First ionization energy
- At: 9.32 eV
- Dy: 5.94 eV
- Y: 6.22 eV
- Na: 5.14 eV